Computed values

r²SCAN+rVV10 with HSE06 band edges gives a trigonal tantalum hemicarbide (01-11)/cubic carbon (100) Schottky contact (remark: this method failed a lab check: a barrier's change between two metals on one substrate) an electron injection barrier of 4.18 eV and a hole injection barrier of 1.13 eV.
PBEsol+SOC gives Hf3FeRh2 (P4/mmm) (-1.2% biaxial strain in the (001) plane) (remark: doubtful) a net magnetic moment μ of 0.13 μB/atom.
r²SCAN predicts that Al5O8 (P63mc) has a theoretical density of 3.67 g/cm³.
r²SCAN predicts that Zr2CuZn3 (P63/mmc) has an absorptive part of the interband relative permittivity at 0.5 eV of 68, an absorptive part of the interband relative permittivity at 0.75 eV of 49, an absorptive part of the interband relative permittivity at 1 eV of 39, an absorptive part of the interband relative permittivity at 1.25 eV of 34, an absorptive part of the interband relative permittivity at 1.5 eV of 28 and an absorptive part of the interband relative permittivity at 2 eV of 16.
r²SCAN gives Ca2IrPd3As4 (P-4m2) a hyperbolic spectral bandwidth Δ(ħω) of 0.00 eV and an average interband ε₂ between 800 and 2500 nm of 37.
r²SCAN gives HfPt9Al2 (P4/mmm) a principal EFG component Vzz at the Al site of -0.01 ×10²¹ V/m².
PBEsol+DMFT at 600 K with a fixed double counting predicts that Ti3Mn2In (P3m1) (double counting: fixed, bands: pbesol, kelvin: 600) has a magnetic-ion contribution to the states at the poorer edge of the DMFT gap (0 if there is no gap or a wide band sets it) of 0.00 %.
r²SCAN+rVV10 gives La4Bi2AsN2 (C2/m) an elastic stiffness constant C11 of 62.0 GPa, an elastic stiffness constant C12 of 21.7 GPa, an elastic stiffness constant C13 of 17.9 GPa, an elastic stiffness constant C22 of 78.2 GPa, an elastic stiffness constant C23 of 44.6 GPa and an elastic stiffness constant C33 of 59.9 GPa.
r²SCAN+U and HSE06 gives Ba2TaMoO6 (Fm-3m) a total (electronic + ionic) dielectric constant of 20.7.
r²SCAN+U+rVV10 predicts that KAg2MnCl6 (P1) has a principal EFG component Vzz at the K site of 1.08 ×10²¹ V/m², a potassium electric field gradient (EFG) asymmetry parameter of 0.09, a K NQCC (absolute value) of 1.57 MHz, a max. NQR freq. (K) of 0.787 MHz, a principal EFG component Vzz at the Mn site of 0.48 ×10²¹ V/m² and a manganese electric field gradient (EFG) asymmetry parameter of 0.46.
In the lab, unstrained NaS (R-3m) shows a volume of 26.23 Å³/atom (diffraction). LDA predicts that β-NaS (P63/mmc) (+1% biaxial strain in the (0001) plane) has a cell volume per atom of 20.7 A^3/atom.
r²SCAN predicts that the (10-12) surface of Zn2Mn3Cr4GeSe3S5 (P31m) has a surface energy of 0.59 J/m2.
r²SCAN predicts that V4As3 (C2/m) has a ħω_p of 1.37 eV, a Fermi-surface rms average of vF of 1.63 ×10⁵ m/s, a ρλ of 46.2 ×10⁻¹⁶ Ω m², a lowest Drude plasma frequency of 1.07 eV, a largest intraband plasma frequency of 1.60 eV and a resistivity scaling figure of merit ρλ for the best axis of 35.4 ×10⁻¹⁶ Ω m².
r²SCAN gives La3RuGa (Pnma) an enthalpy of formation of -0.48 eV atom⁻¹.
r²SCAN + SOC gives mobile holes (h⁺) in pseudobrookite-type MgTi2O5 a maximum S²σ/τ at room temperature of 29 ×10¹⁰ W/(m K² s), a maximum S²σ/τ at 600 K of 45 ×10¹⁰ W/(m K² s) and a maximum S²σ/τ at 900 K of 51 ×10¹⁰ W/(m K² s).
r²SCAN+rVV10 predicts that I4/mcm Mo5Ge3(100) on I-42m Zr3GeO8(001) (remark: this method failed a lab check: work of separation) has a W_sep of 1.36 J/m2.
r²SCAN gives Sr2Pd4Bi3As (P-4m2) an arsenic 4s occupation number per atom of 1.8, an occupied As 4s band center relative to the Fermi level of -10.77 eV, an arsenic 4p occupation number per atom of 3.8 and an occupied As 4p band center relative to the Fermi level of -3.11 eV.
r²SCAN gives Pt3InSn (R-3m) a shear modulus μ of 59 GPa and a Young's modulus E of 158 GPa.
r²SCAN gives Ru6AlSi5 (Immm) a reflectance (λ = 450 nm) of 40 %, a reflectance (λ = 550 nm) of 38 %, a reflectance (λ = 633 nm) of 35 % and a reflectance (λ = 650 nm) of 34 %.
r²SCAN predicts that Tm2Cu(SO4)2(TeO3)2 (P-1) (temperature: 300 K) has a percentage ratio of third-order to harmonic forces under classical thermal sampling of 13, a percent 4-phonon contribution to τ⁻¹ of heat-carrying phonons of 16 and a coherence contribution to lattice thermal conductivity in percent of 14.
r²SCAN predicts that Ti2WZn (Fm-3m) has a Ti 3d PDOS at EF (states/eV/Ti atom) of 1.06, a W 5d PDOS at EF (states/eV/W atom) of 0.57 and a Zn 3d PDOS at EF (states/eV/Zn atom) of 0.028.
r²SCAN gives Ni3Pt (Pmmm) an elastic stiffness constant C11 of 343 GPa, an elastic stiffness constant C12 of 173 GPa, an elastic stiffness constant C13 of 165 GPa, an elastic stiffness constant C22 of 283 GPa, an elastic stiffness constant C23 of 187 GPa and an elastic stiffness constant C33 of 337 GPa.
r²SCAN gives ordered Mg0.75Zn0.25S (I-42m) a theoretical density of 2.54 g/cm³, an E_hull (compound itself excluded from the hull) of 30 meV atom⁻¹ and a cohesive energy of 3.77 eV atom⁻¹.
r²SCAN gives AlTa4Te4 (Pbam) a vF (rms) of 1.97 10⁵ m/s, a plasma frequency for light polarized along a of 0.52 eV, an ωp,b of 0.71 eV, a plasma frequency along the c axis of 2.44 eV and a plasma energy ratio ħω_p(highest)/ħω_p(middle) from the r2SCAN meta-GGA of 3.4.